First-principles data

- CsIrS2 (R3m): DFT-r2SCAN atomic volume 23 A^3/atom
- scandium ruthenium antimonide (ScRuSb) (P42/mmc, No. 131): DFT-r2SCAN atomic volume 21 A^3/atom
- rubidium actinium plutonium sulfide (Rb3Ac2PuS6) (C2/m, No. 12): r2SCAN+rVV10 atomic volume 31 A^3/atom
- ilmenite-type magnesium metagermanate (R-3, No. 148), +3% equibiaxial strain in (10-10): DFT-r2SCAN atomic volume 10 A^3/atom [measured: unstrained MgGeO3 (R-3): volume 9.67 Å³/atom (diffraction)]
- K2H2TeS (Cm, No. 8): PET-MAD-S 1.6+D3(BJ) (machine-learned potential) atomic volume 24 A^3/atom
- SnN2Te2 (C2/m, No. 12): r2SCAN+rVV10 atomic volume 30 A^3/atom
- YZrCu2Sn2 intermetallic (P-6m2, No. 187): DFT-PBEsol atomic volume 20 A^3/atom
- CaHfSiO5 (C2/c, No. 15): DFT (LDA) atomic volume 12 A^3/atom